- alpha-Al2O3: DD-r²SCANH calculated band gap 10.49 eV [expt.: band gap 8.7 eV (hR10, ceramic, >99% purity)]
- Hf2Au (I4/mmm, #139): DFT (r2SCAN) mass per unit volume 15.11 g/cm3, decomposition energy ΔEd (compound minus competing phases) -70 meV atom⁻¹, cohesion energy 5.84 eV/atom, DOS at the Fermi level 0.28 per eV per atom
- LiYZr2O6 (Pca21, #29): DFT (r2SCAN) mass per unit volume 5.09 g/cm3, decomposition energy ΔEd (compound minus competing phases) 19 meV atom⁻¹, cohesion energy 6.95 eV/atom
- L11 PtCu (R-3m, #166), +4.5% uniaxial strain along [0001]: DFT (PBE) avg. Fermi velocity vF 7.822 10⁵ m/s, elastic strain energy 18.54 meV atom⁻¹
- PbTa2O6 (Amm2), (100) surface: band alignment in G0W0 (on r²SCAN's bands) surface G0W0 ionization potential 6.63 eV, G0W0 electron affinity of the most stable surface 2.71 eV
- YTlSe2 (R-3m, #166): AM05 average volume per atom 28.5 A^3/atom
- Tm4Pt17Al3 (P4/mmm, #123): DFT (r2SCAN) (remark: 4f moments left out) magnetization M 0.00 Bohr magnetons per atom
- Ca3UN4 (I4/mmm, #139): hybrid DFT (HSE06) calculated direct gap Eg^dir 2.61 eV
- Hf2VCN2 (P3m1, #156): DFT (PBEsol) average volume per atom 10.7 A^3/atom
- BaSrMn2O6 (P-6m2), 1 + 1 superlattice: DFT (r2SCAN) (remark: doubtful) reciprocal of the direction-averaged inverse hole effective mass 3.117 mₑ
- Mg ZIF with CN at position 2 and N at 4 and 5: PBE-D4 volumetric mass density 0.763 g/cm3, largest cavity diameter 9.92 Å
- Ru (Fm-3m): DFT (PBE) average volume per atom 13.9 A^3/atom [expt.: Ru (P63/mmc): volume 13.55 Å³/atom (diffraction)]
- fluorite CaF2: GW (G₀W₀@PBE) calculated Eg^dir 10.93 eV [expt.: smallest direct gap 11.7 eV (fluorite, single crystal, Γ15-Γ1 interband transition, above exciton peak, reflection spectra)]
- CaAgI3 (C2/m, #12): r²SCAN+rVV10 mass per unit volume 4.71 g/cm3, decomposition energy ΔEd (compound minus competing phases) 24 meV atom⁻¹, cohesion energy 3.14 eV/atom
- GeNbS2 (P63/mmc, #194): DFT (PBE) mass per unit volume 4.82 g/cm3, decomposition energy ΔEd (compound minus competing phases) 103 meV atom⁻¹, cohesion energy 4.96 eV/atom, DOS at the Fermi level 0.36 per eV per atom
- rocksalt CaSe (Fm-3m, #225), -1.2% biaxial strain in the (001) plane: PBE+D3 average volume per atom 25.4 A^3/atom
- Cs3AuI2 (I4/mmm, #139): r²SCAN+rVV10 enthalpy of formation -1.23 eV/atom
- rocksalt HfC (Fm-3m, #225), +2% biaxial strain in the (001) plane, other dimensions held: DFT (PBEsol) average nearest-neighbor distance 2.303 Å, minimum first-shell distance around C 2.303 Å, maximum first-shell C–neighbour separation r_max 2.349 Å
- CaCdBr4 (P2/m, #10), 2D sheet, 1 layer: PBE+D3(BJ) cleavage energy Ecl 0.19 J/m²
- Mn3RhGe4 (R3, #146): DFT (r2SCAN) mass per unit volume 8.11 g/cm3, decomposition energy ΔEd (compound minus competing phases) 95 meV atom⁻¹, cohesion energy 4.01 eV/atom, DOS at the Fermi level 0.39 per eV per atom
- W2PtAl5 (P4/mmm): PET-MAD-S 1.6 (machine-learned potential) enthalpy of formation -0.17 eV/atom
- K4H3Cl (Pm-3m, #221): DFT (PBEsol) calculated band gap 3.22 eV
- KNi2P2 (C2/m, #12), no spin: r²SCAN+rVV10 average volume per atom 18.5 A^3/atom
- rocksalt HgO (Fm-3m, #225): r²SCAN+rVV10 mass per unit volume 12.74 g/cm3, decomposition energy ΔEd (compound minus competing phases) 134 meV atom⁻¹, cohesion energy 2.11 eV/atom, DOS at the Fermi level 0.30 per eV per atom [expt.: HgO (Pnma): density 11.14 g/cm³ (298 K), cohesive energy 401.32 kJ/mol (298 K)]
- GaAlN2 (R-3m, #166): DFT (LDA) C33 624.7 GPa, C44 158.4 GPa, isotropic Poisson ratio (VRH) 0.208, polycrystalline longitudinal elastic wave velocity vl 9.268 km/s, S-wave velocity of the polycrystalline material 5.629 km/s, Debye temperature derived from elastic moduli 904.3 K
- PbGeSeTe (R3m, #160): DFT (PBEsol) (remark: without LO-TO splitting) highest Γ-point phonon frequency 153 cm⁻¹
- β-AgI (P63mc): DFT (PBEsol) bulk elastic modulus 34 GPa [expt.: bulk modulus 24 GPa (295 K)]
- wurtzite ZnSe, +1% uniaxial strain along [0001]: Stillinger-Weber (force field) average volume per atom 22.9 A^3/atom [expt.: unstrained ZnSe (P63mc): volume 22.39 Å³/atom (diffraction)]
- YNb4Fe8 (P6/mmm, #191): DFT (r2SCAN) calculated band gap 0.00 eV
- TiMoCo6 (P-6m2, #187): DFT (PBEsol) resistivity ρ at 300 K 13.4 μΩ-cm
- LaAlGeH (P3m1, #156): DFT (PBEsol) mass per unit volume 5.66 g/cm3, DOS at the Fermi level 0.51 per eV per atom
- HfMn2Si2 (Pbcm, #57): DFT (r2SCAN) magnetization M 0.00 Bohr magnetons per atom